DFT results

Compound; Space group; System; Method; Remark; Result; experimental value
monoclinic ScAl3N4(010) [wurtzite (11-20)] covered by trigonal MgBr2(0001); -; -; r²SCAN+rVV10 with HSE06 band edges; -; "valence band offset Ev(MgBr2) − Ev(ScAl3N4) -2.09 eV; conduction band offset Ec(MgBr2) − Ec(ScAl3N4) -1.67 eV"; -
NaBa4CuO4(CO3)2; I-42m; holes; HSE06+SOC; -; "Seebeck coefficient (1e+18 cm⁻³ doping, 300 K) 629 μV/K; Seebeck coefficient (1e+19 cm⁻³ doping, 300 K) 431 μV/K; Seebeck coefficient (1e+20 cm⁻³ doping, 300 K) 234 μV/K; Seebeck coefficient (1e+21 cm⁻³ doping, 300 K) 45 μV/K"; -
La2Mg3Ni2Ga; Cm; -; DFT-r2SCAN; -; atomic volume 21.1 Å³ per atom; -
WMoSSe3; Pm; +1.6% uniaxial strain along [010], other dimensions held; PBE0@PBE; -; computed lowest direct band-gap energy E_dir 2.436 eV; -
Rb2TlScBr6; R-3; -; r²SCAN+rVV10 shifted to the HSE06 gap; -; "direct-transition absorption onset at α = 1 × 10⁴ cm⁻¹ 4.01 eV; computed offset of the absorption onset above the band gap 0.02 eV; direct-transition absorption onset at α = 10 × 10⁴ cm⁻¹ 4.16 eV; α_direct at λ = 589 nm 0.00 per μm; limiting efficiency of a 0.5-micrometre-thick solar cell based on the direct absorption spectrum 0.0 %"; -
DyNiSb; F-43m; -; PBE0; 4f levels left out; computed band-gap energy 1.04 eV; band gap 0.13 eV (quoted experiment)
KCuFCl2; I4/mcm; (100) surface, 10.5 Å film; DFT-HSE06; doubtful: it includes the strain energy of another functional's geometry; surface energy σ 0.14 J/m2; -
TiZnNi6; Cmmm; on the lattice of ZrTiNi6; SevenNet-0 (machine-learned potential); without LO-TO splitting; ω_max(Γ) 228 cm⁻¹; -
Sc2GeBr2; R-3m; at 300 K; r²SCAN+rVV10; -; "lattice thermal conductivity along the a axis 9.0 W/m·K; phonon thermal conductivity along b 9.0 W/m·K; lattice thermal conductivity along the c axis 0.97 W/m·K"; -
AgZnBi; C2/m; -; r²SCAN+rVV10; -; computed band-gap energy 0.00 eV; -
Nd3NiGaSe7; P6_3; -; r²SCAN shifted to the HSE06 gap; -; "real part of the refractive index at 589 nm with the electric field perpendicular to c 2.94; nc(589 nm) 3.03"; -
C2H10O3S; P2_1/c; -; r²SCAN+SOC; -; "valence-band spin splitting 0.00 meV; valence-band spin-splitting constant 0.00 eV Å; conduction-band spin splitting Δc 0.00 meV; spin-splitting strength α in the conduction band 0.00 eV Å"; -